Computed values

SrCoSi (P4/nmm), (100) surface, 3.9 Å film by DFT (r2SCAN) -> mean nearest-neighbour distance 2.394 Å, geometric slab thickness excluding atomic radii 2.906 Å, minimum nearest-neighbour distance 2.144 Å
In4MnMgS8 (R3m, #160), at 600 K by DFT (r2SCAN) -> median mean free path of heat-carrying phonons 63 nm, median vg of heat-carrying phonons 2.8 km s⁻¹, median τph (heat carriers) 20 ps
LiBi4Nb3O14 (C2/c), +4.5% shear strain between [001] and [010] by DFT (LDA) -> orientationally averaged effective hole mass (harmonic average) 1.290 m_0
K2HTiF7 (P21/m), V substituting for Ti, 1 in 4 by DFT-PBEsol -> total spin moment per cell 1 μB, highest spin magnetic moment among all atomic sites 0.802 μB
NiZnMgF6 (P-31c, #163) by r²SCAN+U -> me* (DOS) 33 m_0, effective density of states for electrons at T = 300 K 4.8e+21 per cm³, energy offset of the next same-spin conduction band 0.01 eV, mh* 7.9 m_0, hole DOS effective mass 17 m_0, valence-band effective DOS at 300 K 1.7e+21 per cm³
Ga2Hf (I4_1/amd, #141) by HSE06 + SOC -> intrinsic a-axis thermopower at 600 K 9 μV K⁻¹, intrinsic a-axis thermopower at 900 K 15 μV K⁻¹, Seebeck tensor component Scc at 300 K without doping 0 μV K⁻¹, Seebeck tensor component Scc at 600 K without doping 0 μV K⁻¹
PtAgSbO6 (P-31c, #163), Mössbauer signal from 121Sb nuclei by DFT (r2SCAN) -> Sb isomer shift δ (vs. InSb) 6.41 mm/s, antimony nuclear quadrupole coupling e²Qq -3.19 mm/s, Sb-site Vzz 7.27 ×10²¹ V/m², electric field gradient asymmetry η at the antimony nucleus 0.00
chalcopyrite copper gallium sulfide, on the r2SCAN structure by PBEsol-1/2 -> computed smallest direct band-gap energy Eg,dir 1.97 eV [measured: band gap 2.33 eV]
Ni7As (Fm-3m, #225) by DFT (r2SCAN) -> average partial charge on nickel by Bader partitioning 0.02 e, average partial charge on arsenic by Bader partitioning -0.15 e
La6Si2Te3Se (C2/m, #12) by r²SCAN+rVV10 -> Si-site Vzz 0.29 ×10²¹ V/m², electric field gradient asymmetry η at the silicon nucleus 0.52, Se-site Vzz -1.43 ×10²¹ V/m², electric field gradient asymmetry η at the selenium nucleus 0.06
Zn6Ti3Si2Ge (C2/m, #12) by BEEF-vdW -> V/N 15 Å^3/atom
Zn2AgNaF6 (P4/mmm, #123) by DFT (r2SCAN) (remark: doubtful) -> orientationally averaged effective hole mass (harmonic average) 1.197 m_0
C15 Co2Nb (Fd-3m, #227), -3.6% uniaxial strain along [111] by DFT (r2SCAN) -> V/N 12 Å^3/atom [measured: unstrained Co2Nb (Fd-3m): volume 12.95 Å³/atom (diffraction)]
SnPdGd (Pnma, #62) by DFT (r2SCAN) -> Gd-site Vzz 2.21 ×10²¹ V/m², electric field gradient asymmetry η at the gadolinium nucleus 0.82, absolute value of the nuclear quadrupole coupling constant of gadolinium 67.9 MHz, highest nuclear quadrupole resonance frequency of gadolinium 37.6 MHz, Pd-site Vzz 4.62 ×10²¹ V/m², electric field gradient asymmetry η at the palladium nucleus 0.39
Au(111) on Ga2O3(01−12) (corundum structure) by r²SCAN+rVV10 (remark: this method failed a lab check: a work of adhesion's change between two substrates) -> interfacial work of separation 1.11 J/m^2, min(W_sep, 2γ_metal) 1.11 J/m^2, wetting angle θ 95 °
NiTbGe3 (Cmmm, #65) by DFT (r2SCAN) -> ρ_calc 8.09 g/cm3, formation energy ΔEcp relative to the most competing phases -11 meV/atom, electronic DOS g(EF) 0.25 per eV per atom